First-principles data

| Compound | Symmetry | System | measured | Method | Remark | Result |
|---|---|---|---|---|---|---|
| scheelite-type lead tungstate | I4_1/a | - | band gap = 4.7 eV (thermoluminescence and photocurrent) | DFT (r2SCAN) | - | calculated direct gap Eg^dir 3.78 eV |
| orthorhombic AcThPaO6 | Imm2 | - | - | DFT (r2SCAN) | - | calculated direct gap Eg^dir 3.46 eV |
| monoclinic NaBa4B10O18ClF2 | P2_1/c | - | - | hybrid DFT (HSE06) | - | calculated direct gap Eg^dir 6.69 eV; calculated band gap in the presence of spin-orbit coupling 6.69 eV |
| monoclinic Sr2Sn(OH)8 | P2_1/c | - | - | DFT (r2SCAN) | - | calculated direct gap Eg^dir 4.64 eV; calculated band gap in the presence of spin-orbit coupling 4.64 eV |
| CsPuSbO6 | Imma | - | - | hybrid DFT (HSE06) | - | calculated direct gap Eg^dir 2.47 eV |
| monoclinic Na2Cu2PuS4 | C2/m | - | - | DFT (r2SCAN) | - | calculated direct gap Eg^dir 0.36 eV; calculated band gap in the presence of spin-orbit coupling 0.37 eV |
| wurtzite-stannite Cu2CdGeS4 | Pmn21 | on the r2SCAN structure | band gap = 2.05 eV (orthorhombic wurtzite-like, quoted from earlier experiment) | B3LYP | - | calculated direct gap Eg^dir 1.93 eV |
| hexagonal ordered Rb3As0.5P0.5 | P-6m2 | - | - | hybrid DFT (HSE06) | - | calculated direct gap Eg^dir 0.62 eV; calculated band gap in the presence of spin-orbit coupling 0.44 eV |
| rhombohedral Sc6WO12 | R-3 | - | - | hybrid DFT (HSE06) | - | calculated direct gap Eg^dir 4.83 eV; calculated band gap in the presence of spin-orbit coupling 4.61 eV |
| tetragonal ScSnO2F | P4mm | - | - | hybrid DFT (HSE06) | - | calculated direct gap Eg^dir 3.61 eV; calculated band gap in the presence of spin-orbit coupling 2.98 eV; calculated minimum direct band gap with spin-orbit coupling 3.59 eV |
| tetragonal CePaN2Se | I4mm | - | - | hybrid DFT (HSE06) | - | calculated direct gap Eg^dir 1.54 eV |
| tetragonal NaSr2BiO | P4/mmm | - | - | hybrid DFT (HSE06) | - | calculated direct gap Eg^dir 0.89 eV; calculated band gap in the presence of spin-orbit coupling 0.40 eV; calculated minimum direct band gap with spin-orbit coupling 0.40 eV |
| NaGe3SbTe5 | R3m | - | - | hybrid DFT (HSE06) | - | calculated direct gap Eg^dir 1.22 eV |
| orthorhombic AgNiPdO4 | Imma | - | - | hybrid DFT (HSE06) | - | calculated direct gap Eg^dir 0.90 eV |
| tetragonal In2TeS2 | I4_1md | - | - | hybrid DFT (HSE06) | - | calculated direct gap Eg^dir 2.51 eV; calculated band gap in the presence of spin-orbit coupling 2.38 eV; calculated minimum direct band gap with spin-orbit coupling 2.38 eV |
| triclinic Mn3PaO6 | P1 | - | - | r²SCAN+U | - | calculated direct gap Eg^dir 1.40 eV; calculated band gap in the presence of spin-orbit coupling 1.31 eV |
| trigonal Mg3Zn3Te3Se2S | P3m1 | - | - | hybrid DFT (HSE06) | - | calculated direct gap Eg^dir 2.11 eV; calculated band gap in the presence of spin-orbit coupling 1.80 eV; density ρ 4.29 g/cm^3; energy above the lowest-energy combination of other phases 27 meV per atom |
| triclinic CuWO4 (copper tungstate) | P-1 | - | band gap = 2.25 eV | hybrid DFT (HSE06) | - | calculated direct gap Eg^dir 3.84 eV; calculated band gap in the presence of spin-orbit coupling 3.68 eV |
| Sr3TeO4Br2 | Amm2 | - | - | hybrid DFT (HSE06) | - | calculated direct gap Eg^dir 5.00 eV; calculated band gap in the presence of spin-orbit coupling 4.57 eV; calculated minimum direct band gap with spin-orbit coupling 4.99 eV |
| trigonal SrHgNpBr6 | P312 | - | - | hybrid DFT (HSE06) | - | calculated direct gap Eg^dir 1.16 eV |
| monoclinic Li6NiFe(CO3)2(PO4)2 | Pm | - | - | hybrid DFT (HSE06) | - | calculated direct gap Eg^dir 3.46 eV |
| orthorhombic Na4(SeO4)2·3H2O | Fdd2 | - | - | hybrid DFT (HSE06) | - | calculated direct gap Eg^dir 5.94 eV; calculated band gap in the presence of spin-orbit coupling 5.94 eV |
| Sr2OBrCl | C2/m | - | - | hybrid DFT (HSE06) | - | calculated direct gap Eg^dir 4.90 eV; calculated band gap in the presence of spin-orbit coupling 4.84 eV |
| CsMgScBr6 | P312 | - | - | hybrid DFT (HSE06) | - | calculated direct gap Eg^dir 4.73 eV; calculated band gap in the presence of spin-orbit coupling 4.54 eV; calculated minimum direct band gap with spin-orbit coupling 4.54 eV |
| In2GeS | I-42d | - | - | r²SCANh | - | calculated direct gap Eg^dir 0.80 eV; calculated band gap in the presence of spin-orbit coupling 0.79 eV; density ρ 5.03 g/cm^3; energy above the lowest-energy combination of other phases 12 meV per atom |
| Sr2CuAgP2 | P-6m2 | - | - | hybrid DFT (HSE06) | - | calculated direct gap Eg^dir 1.08 eV; calculated band gap in the presence of spin-orbit coupling 0.63 eV |
| tetragonal PdGaRhO6 | P4_2nm | - | - | hybrid DFT (HSE06) | - | calculated direct gap Eg^dir 1.34 eV |
| rhombohedral RbCu2PuBr6 | R-3 | - | - | hybrid DFT (HSE06) | - | calculated direct gap Eg^dir 2.89 eV |
| hexagonal LuGaO3 | P6_3cm | - | - | hybrid DFT (HSE06) | - | calculated direct gap Eg^dir 4.64 eV |
| rhombohedral Cs2GaVF6 | R-3m | - | - | hybrid DFT (HSE06) | - | calculated direct gap Eg^dir 3.71 eV |
| trigonal Er2H2IBr3 | P3m1 | - | - | hybrid DFT (HSE06) | 4f levels left out | calculated direct gap Eg^dir 4.11 eV; calculated band gap in the presence of spin-orbit coupling 3.78 eV; calculated minimum direct band gap with spin-orbit coupling 3.78 eV |
| monoclinic SmYb4O(BO3)3 | Cm | - | - | hybrid DFT (HSE06) | 4f levels left out | calculated direct gap Eg^dir 1.57 eV |